DFT results

orthorhombic CrNb₅ (Cmmm) ((001) plane strained biaxially by -1%) was studied in SevenNet-l3i5 (machine-learned potential), where its mean atomic volume equals 17 Å^3/atom. La2ScSi2 (P4/mbm) was studied in r2SCAN, where its mean atomic volume equals 26 Å^3/atom. cubic tellurium (Te) (Pm-3m) (external pressure of 3 GPa) was studied in HSE06, where its mean atomic volume equals 30 Å^3/atom. In experiments on Te (P3121) at ambient pressure, the volume is 33.94 Å³/atom (diffraction). Ca5MnS6 (C2/m) was studied in r2SCAN, where its mean atomic volume equals 22 Å^3/atom. Within r2SCAN, YHf2Ta4N8 (P2/m) is found to have a mean atomic volume of 12 Å^3/atom. orthorhombic CuHK₂Mn₂Se₄ (Aem2) was studied in r2SCAN, where its mean atomic volume equals 23 Å^3/atom. monoclinic Cd₄Mg₃S₂Te₆Zn (Cm) was studied in PBEsol, where its mean atomic volume equals 30 Å^3/atom. Within r²SCAN+rVV10, orthorhombic Br₅CuRb₃ (Ibam) is found to have a mean atomic volume of 34 Å^3/atom. Within r²SCAN+rVV10, monoclinic PTe₅Zr₄ (C2/m) is found to have a mean atomic volume of 27 Å^3/atom. Within r2SCAN, triclinic Ag₄CaO₃ (P-1) is found to have a mean atomic volume of 16 Å^3/atom. monoclinic Mo₃Ti₄ (Cm) (external pressure of 10 GPa) was studied in r2SCAN, where its mean atomic volume equals 15 Å^3/atom. Within HSE06, hexagonal lithium peroxide (-1.5% [1-100] uniaxial strain) is found to have a mean atomic volume of 8 Å^3/atom. When unstrained LiO (P63/mmc) is measured, the volume is 8.37 Å³/atom (diffraction). tetragonal B₄Ni₄Zr (P4₂/nmc) was studied in r2SCAN, where its mean atomic volume equals 9 Å^3/atom. Within r2SCAN, Pd3Zn (Pm-3m) is found to have a mean atomic volume of 15 Å^3/atom. tetragonal Ni₉Sb₂Zr (P4/mmm) was studied in r2SCAN, where its mean atomic volume equals 13 Å^3/atom. monoclinic Ba₂GePd₆Te (C2/m) was studied in r2SCAN, where its mean atomic volume equals 23 Å^3/atom. Within PBEsol, HfSiO4 (I41/amd) (+0.5% uniaxial strain along [001]) is found to have a mean atomic volume of 11 Å^3/atom. In experiments on unstrained HfSiO4 (I41/amd), the volume is 10.73 Å³/atom (diffraction). Within r2SCAN, rhombohedral KBOC (K₃B₆O₁₀Cl) (R3m) is found to have a mean atomic volume of 13 Å^3/atom. In the lab, it shows a volume of 12.99 Å³/atom (296 K, diffraction). stibioclaudetite (AsO₃Sb) was studied in r²SCAN+rVV10, where its mean atomic volume equals 16 Å^3/atom. As measured, it has a volume of 16.33 Å³/atom (diffraction). Within rev-vdW-DF2, CdP4 (P21/c) is found to have a mean atomic volume of 21 Å^3/atom. Experimentally, it has a volume of 20.67 Å³/atom (diffraction). Within r2SCAN, Zr3CN2 (I4/mmm) is found to have a mean atomic volume of 12 Å^3/atom. hexagonal InNi₃Sn₂ (P6/mmm) was studied in PBEsol, where its mean atomic volume equals 17 Å^3/atom. Within HSE06, tetragonal CoRuScZr (P4mm) ((100) plane strained biaxially by +2.4%) is found to have a mean atomic volume of 17 Å^3/atom. rhombohedral CaMn₂N₄Zn (R3m) was studied in r2SCAN, where its mean atomic volume equals 10 Å^3/atom. orthorhombic BaSe₄SnZn (Ama2) was studied in r2SCAN, where its mean atomic volume equals 31 Å^3/atom. trigonal Cd₂EuP₂ (P-3m1) was studied in BEEF-vdW, where its mean atomic volume equals 24 Å^3/atom. cubic CaCuLaPd (F-43m) was studied in revTPSS, where its mean atomic volume equals 23 Å^3/atom. CaMo6S8 (R-3) was studied in r²SCAN+rVV10, where its mean atomic volume equals 18 Å^3/atom. Ag2ZnSiS4 (I-4) (-3% biaxial strain in the (001) plane) was studied in r2SCAN, where its mean atomic volume equals 20 Å^3/atom. tetragonal AlGeMn₂ (I4mm) was studied in AM05, where its mean atomic volume equals 13 Å^3/atom. monoclinic FNa₂S₂V (C2/m) (external pressure of 4 GPa) was studied in PBEsol, where its mean atomic volume equals 14 Å^3/atom. Within PBEsol, tetragonal Pt₃Zn₂ (P4/mmm) is found to have a mean atomic volume of 14 Å^3/atom.